First-principles data

Task: estimate the AM05 result for sudburyite (PdSb) (P63/mmc, no. 194).
Answer: atomic volume 20.5 Å3/atom
Measurements on it find a volume of 20.10 Å³/atom (diffraction).

Q: What does r²SCAN give for PrRhSn (P-62m, no. 189)?
A: The bare intraband plasma frequency ħω_p is 2.91 eV, the lowest unscreened intraband plasma energy over electric-field directions is 2.66 eV, the position of the lowest plasmon resonance is 14.15 eV, the percentage of solar radiation absorbed by an opaque slab is 47 %, the daylight transmission at 10 nm thickness is 20 % and the hyperbolic window width is 0.00 eV.

Task: estimate the r²SCAN+U result for YVO3 (P63cm, no. 185) (at T = 600 K).
Answer: median mean free path Λ of thermal energy carriers 30 nm, median phonon group velocity (heat-carrying modes) 3.7 km/s and median τ_ph (heat carriers) 6.4 ps

Task: estimate the r²SCAN result for the (101) surface of Nb2P5 (Pnma) (ending in half a plane of P over Nb and, on the other side, ending in P over half a plane of P and P).
Answer: average surface formation energy 1.22 J/m² and tensile surface stress averaged over both faces and all in-plane directions 1.4 N/m

Q: What does r²SCAN+rVV10 give for non-crystalline yttrium lanthanum oxynitride (Y0.7La0.3O0.814N0.458) (remark: a learned potential made the glass)?
A: The dens. is 5.387 g/cm^3, the modulus of elasticity is 93.461 GPa, the avg. CN of cations is 5.491, the mean bond length is 2.355 angstrom and the energy of formation is -2.873 eV atom⁻¹.

Q: What does r²SCAN+rVV10 give for C4H7N3O4S (P21/c)?
A: The E_above_hull is 146 meV/atom, the energy of cohesion is 4.55 eV atom⁻¹ and the crystallographic density D_x is 1.86 g/cm^3.

Q: What does r²SCAN give for NiAl2Si (Pnma, no. 62)?
A: The ⟨V_Bader⟩(Ni) is 21.6 Å³, the ⟨V_Bader⟩(Al) is 6.9 Å³ and the ⟨V_Bader⟩(Si) is 20.3 Å³.

Q: What does HSE give for Ca3Nb4O12F2 (R-3m, no. 166)?
A: The calculated band gap E_g is 4.21 eV.

Q: What does r²SCAN give for BaCuNpS4 (P21/m, no. 11)?
A: The atomic volume is 22.6 Å3/atom.

Task: estimate the r²SCAN+rVV10 result for CsRb2CeI8 (P2/m, no. 10).
Answer: local magnetic moment on Ce 0.18 μB

Q: What does Stillinger-Weber (force field) give for ZnTe (P63mc, no. 186) (at 1 GPa)?
A: The lowest zone-centre optic mode frequency (negative when imaginary) is 27.61 1/cm.

Task: estimate the r²SCAN result for La2RhGe (P21/m, no. 11).
Answer: volume-normalised absorption cross-section of a small spherical particle in water over 400–700 nm 15 μm²/μm³ and volume-normalised absorption cross-section of a small spherical particle in water over 700–1350 nm 5.8 μm²/μm³